Task: estimate the r²SCAN+U result for NaNiTc$_2$O$_8$ (space group C2/m).
Answer: magnetisation 0.068 T and spin polarisation at Fermi level -100 %

Q: What does DFT (r2SCAN) give for LiMgCoPb (space group F-43m) (on the lattice of LiMgPtPb)?
A: The density of states within about 0.2 eV of the Fermi level is 0.539 states/eV per atom, the mean Fermi velocity is 3.148 10⁵ m/s, the spin polarisation near the Fermi level is -70.01 % and the largest spin moment on one atom is 1.824 μB.

Task: estimate the PBEsol+D4 result for MgSe (space group P4$_2$/mnm) (+0.8% biaxial strain in the (100) plane).
Answer: lowest optical phonon at the zone centre (negative if imaginary) 33.68 cm⁻¹, mean electronic relative permittivity 4.729 and long-wavelength refractive index (mean over directions) 2.175
As measured, unstrained MgSe (rock salt, Fm-3m) has a refractive index of 2.44 (at 589 nm). As measured, unstrained MgSe (rock-salt, Fm-3m) has an electronic permittivity of 5.95.

Q: What does HSE06+D3 give for GaSeCl (space group P-3m1)?
A: The calculated band gap is 3.27 eV.

Q: What does DFT (r2SCAN) give for La$_3$Mg$_3$Pd$_2$Pt (space group P-62m)?
A: The permittivity at 633 nm (ε1) is -9.2 and the permittivity at 633 nm (ε2) is 14.

Task: estimate the r²SCAN+rVV10 result for the Ti$_5$Si$_3$(10-11)/CuRhO$_2$(10-14) interface.
Answer: shortest distance across 1.70 Å

Q: What does hybrid DFT (HSE06) give for OII-HfO$_2$ (-2.4% biaxial strain in the (001) plane)?
A: The calculated band gap is 4.95 eV.
Measurements on unstrained HfO2 (monoclinic, P21/c) find a band gap of 5.7 eV.

Q: What does DFT (r2SCAN) give for ScCrPd$_{14}$ (space group P4/mmm)?
A: The net moment is 0.00 μB per atom.

Task: estimate the DFT (r2SCAN) result for kukharenkoite-(La) (Ba$_2$La(CO$_3$)$_3$F).
Answer: percent change of axes for 1 percent of volume (a) 0.30, percent change of axes for 1 percent of volume (b) 0.27 and percent change of axes for 1 percent of volume (c) 0.39

Q: What does r²SCAN+rVV10 with HSE06 band edges give for Nb$_2$B$_3$(010)/cubic ZnS(110) (remark: this method failed a lab check: a barrier's change between two metals on one substrate)?
A: The electron barrier is 1.35 eV and the hole barrier is 2.05 eV.

Task: estimate the r²SCAN+rVV10 result for GeTe$_2$F$_{12}$ (space group Pnnm).
Answer: calculated least direct gap 5.61 eV and calculated band gap with spin-orbit coupling 5.50 eV

Task: estimate the hybrid DFT (HSE06) result for a vanadium dopant on a Sr site in Ba$_4$SrO$_5$ (space group I4/m) (remark: further charges may be stable).
Answer: transition level above valence band (+3/+2) 0.48 eV, transition level below conduction band (+3/+2) 3.01 eV, transition level above valence band (+2/+1) 3.09 eV and transition level below conduction band (+2/+1) 0.40 eV

Q: What does r²SCAN with HSE06 band edges give for B on O's site in monoclinic ZrO2 (space group P21/c) (site 4e at 0.43 0.17 0.66, in the growth that favours it most) (remark: further charges may be stable)?
A: The formation energy with Fermi level at valence band top (charge -3) is 18.25 eV.

Task: estimate the hybrid DFT (HSE06) result for ilmenite-type CaSnO$_3$.
Answer: calculated least direct gap 5.07 eV, calculated band gap with spin-orbit coupling 4.80 eV and calculated least direct gap with spin-orbit coupling 5.07 eV
In the lab, it shows a band gap of 4.4 eV (powder, optical absorption).

Q: What does r²SCAN+rVV10 give for C$_{12}$H$_7$Br$_2$N (space group P2$_1$)?
A: The electron density of states mass is 7.5 m_e, the effective density of conduction states at 300 K is 5.1e+20 per cm³, the distance to the next conduction band is 0.00 eV, the hole mass is 9.2 m_e, the hole density of states mass is 9.8 m_e and the effective density of valence states at 300 K is 7.7e+20 per cm³.

Task: estimate the DFT-PBEsol result for Sc8Au6CdIn (space group C2/m).
Answer: energy of formation -0.72 eV per atom